Computed values

compound, space group, case, expt., method, remark, top optical phonon [cm-1]
trigonal BaPtAsO6, P312, -, -, DFT (r2SCAN), without LO-TO splitting, 697
tetragonal MnFe2Co3, P4/mmm, -, -, DFT (r2SCAN), without LO-TO splitting, 325
tetragonal BeTe, P4_2/mnm, [110] axis strained uniaxially by +2%, "BeTe (F-43m): highest zone-centre phonon = 461 cm⁻¹ (film, Raman scattering)", DFT (PBEsol), without LO-TO splitting, 507
trigonal TlAgZnF6, P-31c, -, -, DFT (r2SCAN), without LO-TO splitting, 426
cubic ZnPtAs, F-43m, -, -, DFT (r2SCAN), without LO-TO splitting, 158
chalcopyrite CdSnSb2, -, "biaxially strained by +2.4% in the (100) plane, cell otherwise fixed", -, PET-MAD-S 1.6+D3(BJ) (machine-learned potential), without LO-TO splitting, 176
tetragonal Ta8Ir, I4/mmm, in the unit cell of V8Ir, -, DFT (r2SCAN), without LO-TO splitting, 270
SmEr3S6, P21/m, -, -, DFT (r2SCAN), without LO-TO splitting, 352